Computed values

crystal; space group; case; theory; result; experiment
Na4AsI; P4/mmm, tetragonal; -; r2SCAN+rVV10; V/N 30.4 A^3/atom; -
Cu3YSe3; R-3, rhombohedral; -; HSE06; V/N 20.1 A^3/atom; -
Pd5Ag2ZnSn2; I4/m; -; r²SCAN; "volumetric mass density 10.77 g/cm^3; energy relative to the most stable decomposition products 30 meV per atom; crystal binding energy relative to isolated atoms 3.83 eV per atom; density of states at the Fermi energy 0.37 per eV per atom"; -
AuRbSb; Cmcm, orthorhombic; -; r²SCAN; V/N 35.9 A^3/atom; -
ordered Hf0.5Zr0.5SiO4; C2/m, monoclinic; -; HSEsol; theoretical band gap 4.22 eV; -
PdHf2; I4/mmm, tetragonal; (001) biaxial strain, ε = +1%; r²SCAN; "density of electronic states g(E) within roughly 0.2 eV on either side of the Fermi level 0.567 states/eV per atom; average band velocity magnitude at E_F 5.085 10⁵ m/s; ħω_p (directional average) 4.740 eV; basal-plane Drude plasma energy ħω_p 4.843 eV; ħω_p,c 4.527 eV; ⟨ρλ⟩ (orientational average) 12.33 10⁻¹⁶ Ω m²"; -
cubic perovskite rubidium nickel trifluoride; -; -; r2SCAN+U; V/N 13.6 A^3/atom; RbNiF3 (P63/mmc): volume 14.10 Å³/atom (diffraction)
ThAl3; P63/mmc; -; PBEsol; "electrical resistivity anisotropy ratio (max/min) 1.41; phonon contribution to the resistivity at room temperature along the best-conducting axis 13.46 μΩ cm; electrical resistivity of a square nanowire 8 nm wide at room temperature 25.5 μΩ cm; electron momentum relaxation time at room temperature (Drude model) 14.6 fs; Drude plasma frequency ω_p from PBEsol 4.48 eV; ρ_ph(77 K) from Ziman's resistivity formula 2.31 μΩ cm"; -
AlB2-type TaB2; P6/mmm; -; LDA; "C13 218.2 GPa; C33 510.1 GPa; C44 244.6 GPa; ν_H 0.222; polycrystalline longitudinal sound velocity 7.079 km/s; transverse sound velocity v_t of the polycrystalline aggregate 4.230 km/s"; -
MgZnSSe; P3m1; -1% biaxial strain in the (0001) plane; PBE0@PBE; theoretical band gap 3.48 eV; -
dolomite-type MgSnB2O6; -; -; r²SCAN; formation energy per atom -2.52 eV per atom; -
Sn2RbAsBr2; P-6m2, hexagonal; -; r²SCAN; frequency of the lowest Γ-point optical mode (negative values denote imaginary frequencies) 38.87 1/cm; -